Simulation summary

α-CuInSe2, point defect Cu_In, in the growth limit that most favours this defect
functional: r²SCAN with HSE06 band edges
formation energy (charge -2, Fermi level at VBM): 1.67 eV

cubic Hf-Mo compound HfMo (space group Pm-3m)
functional: DFT-r2SCAN
net magnetization: 0.00 μB/atom

tetragonal Al2FeHf2Ir2Ni (space group P-4m2)
functional: DFT-r2SCAN
rigidity modulus: 72.2 GPa
Young's modulus: 193 GPa
Poisson ratio (ν): 0.33
ρ: 12.8 g/cm³
bulk modulus under hydrostatic loading: 192 GPa
universal anisotropic index: 1.1

tetragonal Sc-Hf-Sn compound ScHfSn (space group P4/nmm)
functional: DFT-r2SCAN
bulk modulus B: 88 GPa

trigonal barium calcium arsenide (BaCa2As2) (space group P-3m1), electrons in the conduction band
functional: HSE06 + spin-orbit coupling
S at carrier concentration 1e+18 cm⁻³ and T = 300 K: -526 μV/K
S at carrier concentration 1e+19 cm⁻³ and T = 300 K: -330 μV/K
S at carrier concentration 1e+20 cm⁻³ and T = 300 K: -148 μV/K
S at carrier concentration 1e+21 cm⁻³ and T = 300 K: -39 μV/K

PdPt2Zn3 (space group P4/mmm)
functional: DFT-r2SCAN
bulk modulus B: 185 GPa

SrPO3F (space group P21/c)
functional: DFT-r2SCAN
remark: without LO-TO splitting
highest Γ-point phonon frequency: 1200 cm^-1
lab value: highest zone-centre phonon = 1192 cm⁻¹ (powder, ATR infrared spectroscopy)

rhombohedral barium strontium rhenium oxide (Ba2SrReO6) (space group R-3)
functional: r²SCAN shifted to the HSE06 gap
direct absorption onset at α = 10 μm⁻¹: 1.41 eV
theoretical maximum power conversion efficiency of a 0.5 μm thick solar cell from direct absorption: 19.0 %

Tl6SI4 (space group P4/mnc), on the r2SCAN+rVV10 structure
functional: DD-RSH-CAM with spin-orbit coupling
theoretical minimum direct band gap: 2.01 eV
lab value: band gap = 2.04 eV

CaCu3O4 (space group Pm-3n)
functional: DFT-HSE06
net magnetization: 0.00 μB/atom

tetragonal Sc-Ru-Al compound ScRuAl5 (space group P4/mmm)
functional: DFT-r2SCAN
remark: metallic, and in good metals electrons carry most of the heat
bulk modulus divided by modulus of rigidity: 1.50
P-wave velocity VP: 7.24 km s⁻¹
transverse elastic wave velocity vt: 4.30 km s⁻¹
average elastic wave velocity vm: 4.76 km s⁻¹
TD: 552 K
glass limit of κ_lat: 1.3 W m-1 K-1

cubic strontium boride (SrB6) (space group Pm-3m), (110) slab, 11.8 Å slab
functional: TPSS
work function φ: 4.75 eV
lab value: SrB6 (Pm-3m): work function = 2.67 eV (Richardson constant 0.14 A/cm2K2)

tetragonal thulium magnesium germanide (Tm2MgGe2) (space group P4/mbm)
functional: DFT-HSE06
remark: 4f levels left out
theoretical band-gap energy: 0.00 eV

Ca3C3Se (space group P1)
functional: DFT-r2SCAN
bulk modulus under hydrostatic loading: 52.7 GPa

hexagonal niobium platinum oxide (Nb5Pt3O) (space group P63/mcm)
functional: DFT-r2SCAN
electronic density of states N(EF) with SO coupling: 0.68 per eV per atom
spin-orbit-corrected cohesive energy E_coh: 6.53 eV per atom

monoclinic gadolinium titanium oxide (Gd2TiO5) (space group P21/c), temp. 300 K
functional: DFT-r2SCAN
frequency at which the normalised accumulated lattice thermal conductivity reaches 50%: 41 cm^-1
frequency at which the normalised accumulated lattice thermal conductivity reaches 90%: 147 cm^-1